Simulation summary

tetragonal BaSr₃Sb₂O [I4mm, tetragonal] | r²SCAN and r²SCAN+rVV10 | max. polar LO freq.: 320 cm^-1
orthorhombic scandium tantalate [Pnc2, orthorhombic], Ti_Ta | r²SCAN with HSE06 band edges | (-1/-2) thermodynamic transition level above the valence band edge: 4.69 eV | (-1/-2) thermodynamic transition level below the conduction band edge: 0.55 eV
Ba3Zn3(TeO6)(PO4)2 [P321] | r2SCAN | highest thickness-shear piezoelectric coupling K²: 6.4 % | maximum e31,f: 0.66 C/m² | maximum energy harvesting figure of merit: 4.5 GPa
CoSeI [Pmmn] | r²SCAN+rVV10 | calculated band gap of the monolayer: 0.00 eV
orthorhombic BaGeSi [Pmmm, orthorhombic] | r2SCAN | λ at the reflectance dip: 740 nm | reflectance at the dip minimum: 31 %
rhombohedral LaMgGeBr [R3̄m, rhombohedral] | r²SCAN+rVV10 | electron mass m* in the basal (ab) plane: 0.58 mₑ | me*[001]: 0.67 mₑ
rhombohedral copper chromium diselenide [R3m, rhombohedral] | r2SCAN | electron band mass: 2.50 mₑ
orthorhombic Ca₃SiO [Imma, orthorhombic] | HSE06 with spin–orbit coupling | 300 K thermoelectric power (TEP) without doping: -58 μV/K | 600 K thermoelectric power (TEP) without doping: 35 μV/K | 900 K thermoelectric power (TEP) without doping: 52 μV/K
Ni2FeO2(BO3) [Pbam], (001) surface, ending in half a plane of Ni3O4 over NiFe2O6B2 | r²SCAN+U | site-projected magnetic moment of the outermost Ni atoms: 1.60 μB | site-projected magnetic moment of the outermost Fe atoms: 3.79 μB
monoclinic NiSc₂NpO₈ [C2/m, monoclinic] | HSE06 | calculated E_gap: 1.88 eV
3R-niobium disulfide | optB88-vdW (remark: without LO-TO splitting) | highest optical phonon frequency at Γ: 376 cm^-1 [measured: highest zone-centre phonon = 450 cm⁻¹ (3-layer polytype, Raman spectroscopy)]
tetragonal BeZnSn₂As₄ [I4̄, tetragonal], Va_As | r²SCAN with HSE06 band edges | no-phonon line energy for electron trapping by the defect in charge state 0: 0.61 eV | reorganization energy for electron capture by the q = 0 defect: 0.16 eV | mean energy of the phonons coupled to electron capture by a center of charge 0: 20 meV | lower bound on the HR factor for electron capture at charge 0: 7.9 | classical electron capture barrier for charge state 0: 0.31 eV | emission maximum assuming radiative electron capture by a center of charge 0: 0.45 eV
monoclinic Ca₄AgGa [C2/c, monoclinic] | r2SCAN | E_above_hull: 51 meV atom⁻¹ | cohesive energy (E_coh): 2.61 eV per atom | density ρ: 2.94 g/cm3
monoclinic Mo₆FeNi₃N₂ [P2₁, monoclinic] | r2SCAN | net magnetization: 0.22 μ_B/atom
ScAgIn [P-62m] | r2SCAN | DOS at the Fermi level: 0.38 per eV per atom
Ti2CuAl2 [R3m] | PBEsol | density of states within about 0.2 eV of the Fermi energy: 0.799 states/eV per atom